Zn3Sb4O6F6 [I-43m] | r²SCAN | B: 81 GPa
monoclinic O2Zr | r²SCAN | B: 176 GPa; vs measured: bulk modulus 187 GPa (single crystal, average of single-crystal elastic constants from Brillouin scattering)
SrC2O4·H2O [#2] | r²SCAN | B: 22 GPa